Crystal	Symmetry	System	Theory	Remark	Result	lab value
Ag2Pb2NpO6	C2/m	-	r²SCAN	-	splitting between the top valence band and the next same-spin band 0.22 eV; separation of the valence-band edges of the two spin channels 0.27 eV	-
CaMnIrSi2	I-4m2	-	r²SCAN	-	principal EFG component V_zz at the Ca site -1.56 ×10²¹ V/m²; EFG asymmetry parameter η at the Ca site 0.00; size of the Ca NMR quadrupolar coupling C_Q 1.54 MHz; highest ν_NQR(Ca) 0.331 MHz; EFG asymmetry parameter η at the Mn site 0.00	-
Cd3Zn2Se3Te2	Cm	-	r²SCAN	-	V/N 28.6 A^3/atom	-
In4Al2N5P	P3m1	-	LDA	-	mean density of states in a window of roughly ±0.4 eV centred on E_F 0.084 states/eV per atom	-
Rb2ZnBr4	Pnma	-	r2SCAN+rVV10	-	V/N 34.0 A^3/atom	Rb2ZnBr4 (Pna21): volume = 35.64 Å³/atom (diffraction)
Ba3Si2P4	C2/c	-	r2SCAN+rVV10 shifted to the HSE06 gap	-	theoretical absorption onset energy minus bandgap 0.22 eV; direct optical absorption onset E_onset at 10 μm⁻¹ 1.96 eV; direct-transition absorption coefficient α(589 nm) 20 per μm; limiting efficiency of a 0.5-micrometre-thick solar cell based on the direct absorption spectrum 27.2 %	-
SrAu2InAl	I-4m2	-	r²SCAN	metallic, and in good metals electrons carry most of the heat	bulk/shear modulus ratio 3.28; compressional wave velocity 3.41 km/s; shear sound velocity 1.59 km/s; average acoustic velocity 1.79 km/s; characteristic Debye temperature Θ 186 K; theoretical minimum κ_L 0.45 W m-1 K-1	-
Hf2N2S	Immm	Hf self-interstitial (Hf_i), under the most favorable growth conditions for the defect	r2SCAN with HSE06 band edges	further charges may be stable	formation energy at the VBM for charge state +4 -3.93 eV; formation energy at the VBM for charge state +3 -2.94 eV; formation energy at the VBM for charge state +2 -1.63 eV; formation energy at the VBM for charge state +1 0.56 eV	-
NaSbO2	C2/c	-	TASK	-	m_h* (harmonic average over directions) 1.194 m_0	-
RbCoScS3	P21/m	-	r²SCAN	-	mean Rb Bader volume 27.3 Å^3; mean Co Bader volume 12.0 Å^3; mean Sc Bader volume 10.2 Å^3; mean S Bader volume 30.4 Å^3	-
W3Al	Pm-3n	-	r²SCAN	-	ε_2^inter(0.5 eV) 28; ε_2^inter(0.75 eV) 41; ε_2^inter(1 eV) 30; ε_2^inter(1.25 eV) 24; ε_2^inter(1.5 eV) 39; ε_2^inter(2 eV) 27	-
KCNS	Pbcm	+3% uniaxial strain along [100]	LDA	-	V/N 18.7 A^3/atom	unstrained KCNS (Pbcm): volume = 20.93 Å³/atom (diffraction)
a-AlLaON (29.6 at.% Al, 14.6 at.% La, 34.6 at.% O and 21.2 at.% N)	-	-	r2SCAN+rVV10	a learned potential made the glass	mass density (ρ) 4.50 g/cm3	-
MnTiTe3	R-3	-	r2SCAN+rVV10	-	stiffness matrix element C11 79.9 GPa; stiffness matrix element C12 33.5 GPa; stiffness matrix element C13 34.8 GPa; stiffness matrix element C33 78.1 GPa; stiffness matrix element C44 31.0 GPa; stiffness matrix element C14 -5.5 GPa	-
RbH3Cl4	R-3c	-	r²SCAN	-	principal EFG component V_zz at the Rb site -1.87 ×10²¹ V/m²; EFG asymmetry parameter η at the Rb site 0.00; size of the Rb NMR quadrupolar coupling C_Q 6.05 MHz; highest ν_NQR(Rb) 3.02 MHz; principal EFG component V_zz at the H site 1.59 ×10²¹ V/m²; EFG asymmetry parameter η at the H site 0.02	-
Rb2PbCl6	Fm-3m	-	r2SCAN+rVV10	-	Pb–Cl nearest-neighbor distance 2.53 Å; Rb–Cl nearest-neighbor distance 3.58 Å	-
Ti2MoIr(2 2 1) surface	Fm-3m	-	r²SCAN	-	workfunction 3.89 eV	-
CrSbS3	P21/m	-	r2SCAN+rVV10	-	m_e* 0.76 m_0	-
MgHgSn2As4	I-4	negative charge carriers (e⁻)	HSE06 with spin–orbit coupling	-	Seebeck coefficient α for a doping density of 1e+18/cm³ at 300 K -114 μV K⁻¹; Seebeck coefficient α for a doping density of 1e+19/cm³ at 300 K -38 μV K⁻¹	-
Rb2Pa(IO3)6	R-3	-	HSE06	-	theoretical E_g^dir 1.89 eV	-
C16H12N2O4PbS	P-1	-	r2SCAN+rVV10	-	N 2p PDOS per atom integrated over occupied states 3.5; mean energy of the filled nitrogen 2p states measured from the valence band edge -4.69 eV; H 1s PDOS per atom integrated over occupied states 0.7; mean energy of the filled hydrogen 1s states measured from the valence band edge -6.13 eV; Pb 6s PDOS per atom integrated over occupied states 1.9; mean energy of the filled lead 6s states measured from the valence band edge -5.54 eV	-
LaSc3S6	P21/m	at 600 K	r²SCAN	-	percentage ratio of third-order to harmonic forces under classical thermal sampling 23; percent of heat-carrying phonon scattering due to four-phonon processes 9; percentage of lattice thermal conductivity from wave-like tunnelling 24	-
Ca2Au3In4	Pnma	-	r²SCAN	-	Au 5d PDOS per atom integrated over occupied states 9.7; occupied Au 5d band center relative to the Fermi level -5.02 eV; In 5s PDOS per atom integrated over occupied states 1.3; occupied In 5s band center relative to the Fermi level -5.76 eV; In 5p PDOS per atom integrated over occupied states 2.5; occupied In 5p band center relative to the Fermi level -3.12 eV	-
RbVO2(SeO4)·3H2O	P21	mobile holes (h⁺)	r2SCAN with spin–orbit coupling	The holes are so heavy that they may hop rather than move in bands, which the calculation assumes	peak relaxation-time-normalized power factor at 300 K 1.5 ×10¹⁰ W/(m K² s); peak relaxation-time-normalized power factor at 600 K 0.88 ×10¹⁰ W/(m K² s); peak relaxation-time-normalized power factor at 900 K 0.92 ×10¹⁰ W/(m K² s)	-
Nb4Rh	I4/m	-	r²SCAN	-	V/N 17.1 A^3/atom	-
NiInPuO6	P-31c	-	r2SCAN+U	-	largest magnetic moment from the spin density integrated over an atomic sphere 1.67 Bohr magnetons	-
KMg4Mn6O15	Im-3m	-	r²SCAN	-	total magnon bandwidth W_mag 169 meV; spin wave stiffness D 225 meV Å²; exchange stiffness 6.7 pJ/m	-
antifluorite Na2Se	-	-	r²SCAN	-	single-axis r.m.s. amplitude of vibration of Na at 0 K 7.1 pm; single-axis r.m.s. amplitude of vibration of Na at 300 K 13.6 pm; single-axis r.m.s. amplitude of vibration of Se at 0 K 4.7 pm; single-axis r.m.s. amplitude of vibration of Se at 300 K 11.2 pm	-
Mg3Ga	I4/mmm	-	r²SCAN	-	mean net atomic charge of Mg from Bader analysis 1.10 e; mean net atomic charge of Ga from Bader analysis -3.30 e	-
NaTaN2	R-3m	mobile holes (h⁺)	r2SCAN with spin–orbit coupling	-	maximum PF/τ at 300 K with a Seebeck coefficient of at least 100 μV/K in magnitude 9.4 ×10¹⁰ W/(m K² s)	-
Tl3AgCr4O14	C2/c	-	r2SCAN shifted to the HSE06 gap	-	n(589 nm) at 15° from c 2.32; n_b(589 nm) 2.41; n (λ = 589 nm, E at 32° to a) 2.66	-
MgNbFe4	F-43m	-	PBEsol	-	bulk modulus 187 GPa	-